DFT results

[DFT-HSE06] tetragonal AlCo2Zr (P4/mmm), P4/mmm-ordered, unlike-pair fraction 67%: calculated electronic band gap = 0.00 eV
[DFT-HSE06] rhombohedral AuCa2P (R3m), with the lattice vectors of Ba2AuP: calculated electronic band gap = 1.63 eV
[B1WC] tetragonal Cu2SrO2 (I4_1/amd), +2% uniaxial strain parallel to [001]: calculated electronic band gap = 3.04 eV [experiment: unstrained Cu2SrO2 (tetragonal, I41/amd): optical gap = 3.3 eV (direct, approximate)]
[DFT-HSE06] monoclinic Tc3K2Se6 (C2/c): calculated electronic band gap = 1.61 eV
[DFT-HSE06] cubic BiAgSr2 (Fm-3m) (remark: doubtful: the gap is so narrow that the bands may be crossed or inverted): calculated electronic band gap = 0.04 eV
[DFT-PBEsol] rhombohedral PdCaP2O6 (R3): calculated electronic band gap = 0.76 eV
[SCAN0] Zn3CdSe4 (Cm): calculated electronic band gap = 2.95 eV [experiment: Zn3CdSe4 (alloy, F-43m): band gap = 2.46 eV (film, 15 K, photoluminescence)]
[DFT-r2SCAN] E-phase NiTiSi, +1.2% shear deformation between [010] and [001]: calculated electronic band gap = 0.00 eV
[DFT-HSE06] tetragonal Ni3Nb2Mg (P4/mmm), (001)-plane biaxial strain: +1.6%, cell clamped out of plane: calculated electronic band gap = 0.00 eV
[LC-ωPBE] wurtzite-derived zinc silicon nitride, at the r2SCAN geometry: calculated electronic band gap = 10.42 eV
[DFT-HSE06] rhombohedral BiRbCs (R3m): calculated electronic band gap = 0.42 eV
[DFT-HSE06] monoclinic La5Sr3Li3O12 (Pm): calculated electronic band gap = 4.29 eV
[DFT-HSE06] SnGeF6 (Fm-3m): calculated electronic band gap = 4.93 eV
[DFT-HSE06] orthorhombic Ga5Ir2Ba (Immm), with the lattice vectors of BaNi2Ga5: calculated electronic band gap = 0.00 eV
[DFT-HSE06] orthorhombic SnPd2 (Pnma): calculated electronic band gap = 0.00 eV [experiment: band gap = 0 eV (C37, a metal, no gap)]
[HSE06+D3(BJ)] TaSn3Se8 (P-3m1), on the lattice of TaSn3S8: calculated electronic band gap = 0.00 eV
[r2SCAN+U+rVV10] LiFe2I2Br6 (P-1): calculated electronic band gap = 0.60 eV
[DFT-r2SCAN] orthorhombic AlIrBa (Pnma): calculated electronic band gap = 0.00 eV
[r2SCAN+rVV10] orthorhombic Co3Fe3Mn (Fmm2), +2.4% uniaxial strain parallel to [010]: calculated electronic band gap = 0.00 eV
[DFT-HSE06] monoclinic U2BaS5 (P2_1/c): calculated electronic band gap = 1.82 eV
[DFT-HSE06] orthorhombic ordered Zr0.25Ti0.25Hf0.5O2 (Immm): calculated electronic band gap = 4.19 eV
[HISS] tetragonal Pd2ZrSr (P4/mmm), (110) surface plane, film thickness 9.6 Å: calculated electronic band gap = 0.00 eV
[DFT-HSE06] monoclinic CdH2Cl2 (C2/m): calculated electronic band gap = 5.51 eV
[DFT-PBEsol] PtCu3 (Pm-3m), +2.4% biaxial strain in the (001) plane: calculated electronic band gap = 0.00 eV [experiment: unstrained PtCu3 (ordered L1_2, Pm-3m): band gap = 0 eV (metallic, no gap)]